Compound, Space group, observed, Theory, Result
tetragonal ScPdSn2, "I4/mmm, tetragonal", -, r2SCAN meta-GGA, energy above the ground-state hull 91 meV/atom; cohesive energy E_c 4.23 eV per atom; total DOS at the Fermi energy 0.51 per eV per atom; unenhanced Sommerfeld coefficient γ 4.84 mJ/(mol K²); mass density 7.76 g/cm3; energy of formation including the spin-orbit interaction -0.565 eV per atom
D03 NdMg3, -, -, "r2SCAN+rVV10, harmonic", band-edge frequency ratio f_upper/f_lower of the first phononic bandgap calculated with r2SCAN (1 if no gap exists) 1.62; zero-point energy (r2SCAN) 31.0 meV/atom; entropy of lattice vibrations at 298 K at the r2SCAN level 135.2 J/(mol K)
1T-palladium diselenide (PdSe2), "P-3m1, trigonal", -, PBEsol+DMFT, electronic specific-heat coefficient γ 3.279 mJ/(mol K²)
Sr2Cu(BO3)2, C2/m, -, r2SCAN meta-GGA, constant-volume heat capacity at 50 K 35 J/(mol K); constant-volume heat capacity at 100 K 91 J/(mol K); constant-volume heat capacity at 200 K 153 J/(mol K); constant-volume heat capacity at 298 K 188 J/(mol K); constant-volume heat capacity at 600 K 239 J/(mol K); constant-volume heat capacity at 1000 K 260 J/(mol K)
orthorhombic Pt5Zn2Al, "Pbam, orthorhombic", -, r2SCAN meta-GGA, energy above the ground-state hull 12 meV/atom; cohesive energy E_c 5.04 eV per atom; total DOS at the Fermi energy 0.38 per eV per atom; unenhanced Sommerfeld coefficient γ 7.20 mJ/(mol K²); mass density 16.21 g/cm3; energy of formation including the spin-orbit interaction -0.638 eV per atom
AuCu3-type YIn3, "Pm-3m, cubic", -, r2SCAN meta-GGA, energy above the ground-state hull 0.0 meV/atom; cohesive energy E_c 3.36 eV per atom; total DOS at the Fermi energy 0.49 per eV per atom; unenhanced Sommerfeld coefficient γ 4.60 mJ/(mol K²); mass density 7.33 g/cm3
monoclinic Eu2MgReO6, "P2_1/c, monoclinic", -, r2SCAN meta-GGA, energy above the ground-state hull 0.0 meV/atom; cohesive energy E_c 5.84 eV per atom; total DOS at the Fermi energy 0.72 per eV per atom; unenhanced Sommerfeld coefficient γ 16.9 mJ/(mol K²); mass density 8.40 g/cm3; energy of formation including the spin-orbit interaction -2.773 eV per atom
La3Ni2B2N3, I4/mmm, "Sommerfeld coefficient = 26 mJ/(mol K²) (roughly, with some nitrogen vacancies, from the low-temperature heat capacity, on a polycrystal)", r2SCAN with the coupling to phonons, "Sommerfeld coefficient γ (r2SCAN, SOC-corrected where applicable) 11.96 mJ/(mol K²)"
rhombohedral ReFe5Ni, "R3m, rhombohedral", -, PBEsol+DMFT, electronic specific-heat coefficient γ 96.81 mJ/(mol K²)
orthorhombic ErAsSe, "Pnma, orthorhombic", -, r2SCAN meta-GGA, energy above the ground-state hull 0.0 meV/atom; total DOS at the Fermi energy 0.008 per eV per atom; unenhanced Sommerfeld coefficient γ 0.057 mJ/(mol K²); mass density 8.18 g/cm3
Zn5TeSe4, R3m, -, r2SCAN meta-GGA, constant-volume heat capacity at 50 K 87 J/(mol K); constant-volume heat capacity at 100 K 171 J/(mol K); constant-volume heat capacity at 200 K 224 J/(mol K); constant-volume heat capacity at 298 K 238 J/(mol K); constant-volume heat capacity at 600 K 246 J/(mol K); constant-volume heat capacity at 1000 K 248 J/(mol K)
hexagonal CrNb4S8, "P6_3/mmc, hexagonal", -, r2SCAN meta-GGA, constant-volume heat capacity at 50 K 34 J/(mol K); constant-volume heat capacity at 100 K 121 J/(mol K); constant-volume heat capacity at 200 K 237 J/(mol K); constant-volume heat capacity at 298 K 280 J/(mol K); constant-volume heat capacity at 600 K 312 J/(mol K); constant-volume heat capacity at 1000 K 320 J/(mol K)